DFT results

Fm-3m LiI(100) on P4/nmm NaMgAs(001) by r2SCAN+rVV10 with HSE06 band edges => valence band offset E_v(LiI) − E_v(NaMgAs) -1.62 eV, conduction band offset E_c(LiI) − E_c(NaMgAs) 1.58 eV
Mg4ScLa5 [P4/mmm] by r2SCAN => normalized volume derivative of the magnetic moment, (V/M)(dM/dV) 3.79, inverse volume compressibility 34.2 GPa
amorphous Hf54Al23Sr23 oxynitride with 50% N by r2SCAN+rVV10 (remark: a learned potential made the glass) => density 7.13 g/cc
Ba4GaTaO8 [Cmmm], at 300 K by r2SCAN => κ_L along a in a single 100 nm grain 3.6 W/(m K), b-axis lattice thermal conductivity of a single 100 nm grain 2.2 W/(m K), κ_L ∥ c (within one 100 nm grain) 3.4 W/(m K)
Ru6MgSc5 [Immm] by r2SCAN => C_abs/V of a small sphere in water (400–700 nm) 20 μm²/μm³, C_abs/V of a small sphere in water (700–1350 nm) 4.5 μm²/μm³
Heusler InPd2Tm, Cd substituting for In (Cd_In), with 25% cadmium by HISS => DOS within ~0.4 eV of E_F 0.767 states/eV per atom, near-E_F spin polarization -47.81 %, total spin magnetic moment of the cell 4.981 Bohr magnetons, largest single-site spin moment (m_max) 1.699 Bohr magnetons
CrNa2RbO4 [I-42m] by r2SCAN+U => magnetization M 0.00 μB/atom
Sn4PdLa2 [Amm2] by r2SCAN => C_abs/V of a small sphere in water (400–700 nm) 15 μm²/μm³, C_abs/V of a small sphere in water (700–1350 nm) 5.6 μm²/μm³
Rh2Cu [P-3m1] by r2SCAN => volume per atom 13.1 A^3/atom
LiTl2YBr6 [P21/c] by r2SCAN+rVV10 => hull distance 16 meV per atom, cohesive energy per atom 3.56 eV/atom, density 5.37 g/cc, formation energy with SOC -1.561 eV/atom
zinc-blende ZnSe [F-43m], Fe substituting for Zn (Fe_Zn) by r2SCAN with HSE06 band edges => free-to-bound emission linewidth at 300 K (electron capture in charge state +1) 0.26 eV
NiV2O10Se2 [P-1] by r2SCAN+U => maximum atomic magnetic moment μ_max 1.70 Bohr magnetons, volume magnetization μ_0M 0.00 T, min(E_non-FM) − E_FM -1 meV per magnetic atom
lanthanum vanadate [P2_1/c], La self-interstitial (La_i) by r2SCAN with HSE06 band edges => unpaired electron number in the q = +3 state 0.00, unpaired electron number in the q = +2 state 1, unpaired electron number in the q = +1 state 2, unpaired electron number in the q = 0 state 3
TiZrN2 [R-3m] by r2SCAN => plasma frequency along the a axis 7.4 eV, c-axis plasma frequency 7.6 eV
IrMn3Hf2 [R-3m] by r2SCAN => modulus of rigidity 89 GPa, E 220 GPa
Zn4CdMgSe2Te4 [C222] by PET-OMAD-S (machine-learned potential) => polycrystalline transverse sound velocity 1.919 km/s, Debye temperature from elastic constants 211.3 K
Ca2AuSb [P4/mmm] by r2SCAN+rVV10 => hyperbolic bandwidth 0.90 eV, mean interband ε″ (800–2500 nm) 15
K3Ag2F7 [Ccce] by r2SCAN => imaginary dielectric function ε_2 (interband only) at 0.5 eV 9.7, imaginary dielectric function ε_2 (interband only) at 0.75 eV 12, imaginary dielectric function ε_2 (interband only) at 1 eV 9.6, imaginary dielectric function ε_2 (interband only) at 1.25 eV 2.8, imaginary dielectric function ε_2 (interband only) at 1.5 eV 0.91, imaginary dielectric function ε_2 (interband only) at 2 eV 0.37
strontium titanate [I4/m], ε_biax = +2% in the (001) plane by PBEsol => calculated minimum direct band gap 3.095 eV [measured: unstrained SrTiO3 (cubic perovskite, Pm-3m): smallest direct gap 3.77 eV (single crystal, 300 K, spectroscopic ellipsometry)]
Sn3PbTe4 [Cmmm] by r2SCAN + SOC (remark: The undoped crystal's own electrons and holes change the coefficient by 10 μV/K or more up to 10¹⁸ per cm³ at 300 K, up to 10¹⁹ at 600 K and up to 10²⁰ at 900 K, and the second set's often at heavier doping and lower temperature too. Those values hang on the gap, and on giving electrons and holes the same relaxation time. r2SCAN usually makes a gap too narrow. HSE06 gives these bands a gap of 0.05 eV) => thermopower S (undoped, a direction, 300 K) 30 uV/K, thermopower S (undoped, a direction, 600 K) 48 uV/K, thermopower S (undoped, a direction, 900 K) 68 uV/K, thermopower S (undoped, b direction, 300 K) 35 uV/K, thermopower S (undoped, b direction, 600 K) 49 uV/K, thermopower S (undoped, b direction, 900 K) 66 uV/K
Cd2SrNaF8 [Pmmm] by r2SCAN => shortest Cd–F bond length 2.27 Å, shortest Na–F bond length 2.38 Å, shortest Sr–F bond length 2.45 Å
Al5Rh2La [Immm] by r2SCAN => volume per atom 18.3 A^3/atom
C4H2N5O6Rb [Pc] by r2SCAN+rVV10 => elastic constant C11 27.5 GPa, elastic constant C12 22.3 GPa, elastic constant C13 14.1 GPa, elastic constant C22 34.9 GPa, elastic constant C23 18.0 GPa, elastic constant C33 51.9 GPa
Mg2SiS2O6F8 [C2/m] by HSE06 => calculated minimum vertical gap between the valence and conduction bands 8.45 eV
r-boron nitride, at 1.5 GPa by r2SCAN+rVV10 => volume per atom 8.5 A^3/atom [measured: BN (F-43m) at ambient pressure: volume 5.91 Å³/atom (diffraction)]
Pt7Ni [Fm-3m], -3% uniaxial strain along [111], other dimensions held by PBEsol => magnetization M 0.21 μB/atom
NpO5Se [P2_1/m] by HSE06 => size of the largest magnetic moment inside any neptunium atomic sphere 0.78 Bohr magnetons
film of ZnGa2Te4(100) on Si(100) by r2SCAN+rVV10 => shortest interfacial contact distance 2.47 Å, interfacial dipole 0.499 eV
Bi2CaSe4 [Pnma], temperature: 300 by r2SCAN => κ_L,c(300 K) from DFT (r2SCAN) + phonon BTE 0.54 W/(m K)
RuFeTiSi [F-43m] by HSE06 => calculated minimum vertical gap between the valence and conduction bands 1.77 eV, calculated band gap in the presence of spin-orbit coupling 1.36 eV
Hf5Al3N(0001)/InSe(0001) [P6_3/mmc] interface by r2SCAN+rVV10 with HSE06 band edges (remark: this method failed a lab check: a barrier's change between two metals on one substrate) => barrier height Φ_Bn 0.55 eV, barrier height Φ_Bp 0.57 eV
ZnPdSc [P-62m] by r2SCAN => mean Sc Bader volume 11.3 Å3, mean Pd Bader volume 23.3 Å3, mean Zn Bader volume 16.8 Å3